Simulation summary

| Formula | Space group | System | Functional | Remark | Result | expt. |
|---|---|---|---|---|---|---|
| YbMn2Ge2 | I4/mmm, tetragonal | - | r2SCAN | - | magnetic moment 0.00 Bohr magnetons per atom | - |
| Os (osmium) | P6_3/mmc, hexagonal | - | r2SCAN0 | - | isotropic shear modulus 324 GPa; isotropic Young's modulus 794 GPa; Poisson's ratio (polycrystalline average) 0.224; elastic modulus C11 891 GPa; elastic modulus C12 252 GPa; elastic modulus C13 261 GPa | shear modulus = 275.2 GPa (single crystal, Hill average of measured single-crystal constants), Young's modulus = 620 GPa (hexagonal, 298 K), Poisson's ratio = 0.25 (hcp, 298 K, annealed), C11 = 749.5 GPa (single crystal, 300 K), C12 = 229.9 GPa (single crystal, 300 K), C13 = 217.8 GPa (single crystal, 300 K) |
| CoP3O9 | P-1, triclinic | - | r2SCAN+U | - | nearest-neighbour bond length d(P–O) 1.44 Å; nearest-neighbour bond length d(Co–O) 1.88 Å | - |
| 4Hb-TaS2 | P63/mmc | -1.5% uniaxial strain along [1-100] | r2SCAN+D3(BJ) | - | average volume per atom 19.0 Å³/atom | unstrained TaS2 (Fmm2): volume = 35.06 Å³/atom (diffraction) |
| Sc2TeSe2 | Immm, orthorhombic | manganese atom occupying a scandium lattice site (Mn_{Sc}) | r2SCAN+rVV10 with HSE06 band edges | - | N_unpaired (q = 0) 4; N_unpaired (q = -1) 5 | - |
| baddeleyite-type NbON | P21/c | C on N's site | r2SCAN with HSE06 band edges | further charges may be stable | zero-phonon line energy E_ZPL for capture of an electron by the defect with charge 0 1.66 eV; relaxation energy for electron capture in charge state 0 0.38 eV; average phonon energy ⟨ħω⟩ for electron trapping at a defect of charge 0 64 meV; emission maximum assuming radiative electron capture by a center of charge 0 1.28 eV | - |
| NbRh5 | Cmmm, orthorhombic | (001) biaxial strain, ε = +2.4% | PET-OMAD-S (machine-learned potential) | - | lowest optical-branch frequency at the BZ center (negative for an imaginary mode) 121.1 1/cm | - |
| Y2RuZn2 | Immm, orthorhombic | - | r2SCAN | elastically unstable | 11 component of the elastic stiffness tensor in Voigt notation 168 GPa; 12 component of the elastic stiffness tensor in Voigt notation 88.3 GPa; 13 component of the elastic stiffness tensor in Voigt notation 38.3 GPa; 22 component of the elastic stiffness tensor in Voigt notation 155 GPa; 23 component of the elastic stiffness tensor in Voigt notation 48.1 GPa; 33 component of the elastic stiffness tensor in Voigt notation 133 GPa | - |
| ordered GeI0.5Br1.5 | C2/m, monoclinic | - | r2SCAN+rVV10 | - | hole density-of-states effective mass 3.3 m0; effective density of states at the valence band edge at 300 K 1.5e+20 per cm³; energy separation between the two highest valence bands 0.08 eV | - |
| Zr3Ta3N(110) surface | Fd-3m, cubic | terminated by half a plane of Ta, with Zr2Ta3N beneath | r2SCAN | - | electron work function 3.69 eV | - |
| glassy Si16B18N36H30 (at.%, 2.051 g/cc) | - | - | r2SCAN | a learned potential made the glass | static dielectric constant 5.60 | - |
| Cu(IO3)(OH) | Pnma | - | r2SCAN+rVV10 | - | calculated smallest valence-to-conduction band separation at the same k-point 1.84 eV; calculated E_g^SOC 1.74 eV | - |
| ZrV2F8 | C2/m | - | r2SCAN+U | - | effective mass of electrons 4.70 m0 | - |
| CaLaMgAg | F-43m | - | r2SCAN | - | wavelength at the reflectance minimum 420 nm; reflectance R(λ_dip) 37 % | - |
| beta-elemental tin | I4_1/amd, tetragonal | - | PBEsol + SOC | - | ħΩ_p 9.0 eV; square root of the mean-square Fermi velocity 1.34 ×10⁶ m/s; Allen–Dynes logarithmically averaged phonon energy 7.8 meV; root-mean-square phonon energy ħω_2 weighted by electron–phonon coupling 10 meV; product λ⟨ω²⟩ of electron-phonon coupling strength and mean-square phonon energy 78 meV²; phonon energy ħω where cumulative λ(ω) reaches λ/2 8.6 meV | - |
| BiTaO4 | I41/a | holes | r2SCAN + SOC | - | 300 K Seebeck coefficient when doped to 1e+18 carriers per cubic centimeter 678 μV K⁻¹; 300 K Seebeck coefficient when doped to 1e+19 carriers per cubic centimeter 480 μV K⁻¹; 300 K Seebeck coefficient when doped to 1e+20 carriers per cubic centimeter 283 μV K⁻¹; 300 K Seebeck coefficient when doped to 1e+21 carriers per cubic centimeter 102 μV K⁻¹ | - |
| Cu2ZnSiS4 (CZSiS) | Pc, monoclinic | (100) biaxial strain, ε = +1.2% | r2SCAN | - | lowest optical-branch frequency at the BZ center (negative for an imaginary mode) 70.15 1/cm; mean clamped-ion dielectric constant 6.728; polarization-averaged long-wavelength refractive index 2.594 | - |
| ordered Mg0.5Cd0.5O | R-3m, rhombohedral | positive charge carriers (holes) | HSE06 + SOC | - | 900 K Seebeck coefficient when doped to 1e+18 carriers per cubic centimeter 887 μV K⁻¹; 900 K Seebeck coefficient when doped to 1e+19 carriers per cubic centimeter 689 μV K⁻¹; 900 K Seebeck coefficient when doped to 1e+20 carriers per cubic centimeter 490 μV K⁻¹; 900 K Seebeck coefficient when doped to 1e+21 carriers per cubic centimeter 292 μV K⁻¹ | - |
| In4AlN3P2(11-20) surface | R3m, rhombohedral | film thickness 7.3 Å | PBEsol | - | calculated minimum direct energy gap 0.667 eV | - |
| TiMnTe8 | P422 | - | r2SCAN | - | average DOS within approximately ±0.2 eV of the Fermi level 0.425 states/eV per atom; largest local spin magnetic moment μ_spin 4.249 μB | - |
| amorphous hafnium oxide with a crystalline Ti3TaC4 overlayer, interfacial oxygen 2 nm⁻² | - | - | r2SCAN | a learned potential made the glass; this method failed its lab check | eWF 3.508 eV | - |
| Ca3MgSc3Se8 | R-3m, rhombohedral | - | r2SCAN | - | real permittivity ε′ at 633 nm 6.2; imaginary part of the dielectric function at 633 nm 0.35 | - |
| Sr2PdGa5 | Cmcm, orthorhombic | - | r2SCAN | - | Sr 4d partial density of states at the Fermi level per eV per Sr atom 0.22; Pd 4d partial density of states at the Fermi level per eV per Pd atom 0.12; Ga 4s partial density of states at the Fermi level per eV per Ga atom 0.029; Ga 4p partial density of states at the Fermi level per eV per Ga atom 0.23 | - |
| U2Mn2C3 | C2/m, monoclinic | - | r2SCAN | - | E_form -0.23 eV per atom | - |
| Ca5Rh12Ga7 | R-3m | - | r2SCAN | - | imaginary part of the interband dielectric function at 0.5 eV 74; imaginary part of the interband dielectric function at 0.75 eV 58; imaginary part of the interband dielectric function at 1 eV 49; imaginary part of the interband dielectric function at 1.25 eV 35; imaginary part of the interband dielectric function at 1.5 eV 28; imaginary part of the interband dielectric function at 2 eV 17 | - |
| Bi12SnO20 | I23, cubic | interstitial oxygen (O_{i}), under the most favorable growth conditions for the defect | r2SCAN with HSE06 band edges | further charges may be stable | energy of defect formation with the Fermi level at the gap centre 1.73 eV | - |
| Au5Zn | P4/mmm, tetragonal | - | r2SCAN | - | density of states at the Fermi level 0.26 per eV per atom | - |
| ZrSnS4(100) surface | P2_1, monoclinic | film thickness 18.7 Å | PET-OMAD-S (machine-learned potential) | - | specific surface energy 0.50 J/m² | - |
| zincite (zinc monoxide) | - | tin atom occupying a zinc lattice site paired with a silicon atom occupying a zinc lattice site (Sn_{Zn}–Si_{Zn}) | HSE06 | Si_Zn–Sn_Zn(+4) may not be converged | E_b (energy cost of separating the pair) for Si_{Zn}^{2+} + Sn_{Zn}^{2+} -> (Si_{Zn}–Sn_{Zn})^{4+} -1.57 eV | - |
| Nd2Al3Ge4 | Cmce | - | r2SCAN | - | E_form -0.50 eV per atom | - |
| BaCuSi2 | Pmmn | - | r2SCAN | - | principal EFG component V_zz at the Ba site 4.09 ×10²¹ V/m²; electric field gradient asymmetry η at the barium nucleus 0.86; Ba quadrupolar coupling constant C_Q (absolute value) 23.3 MHz; Ba NQR frequency ν_NQR (highest line) 13.0 MHz; principal EFG component V_zz at the Cu site 0.87 ×10²¹ V/m²; electric field gradient asymmetry η at the copper nucleus 0.19 | - |
| Na3Ca3AlAs4 | P6_3mc, hexagonal | - | r2SCAN+rVV10 | - | 11 component of the elastic stiffness tensor in Voigt notation 75.5 GPa; 12 component of the elastic stiffness tensor in Voigt notation 28.9 GPa; 13 component of the elastic stiffness tensor in Voigt notation 20.7 GPa; 33 component of the elastic stiffness tensor in Voigt notation 83.4 GPa; 44 component of the elastic stiffness tensor in Voigt notation 21.6 GPa | - |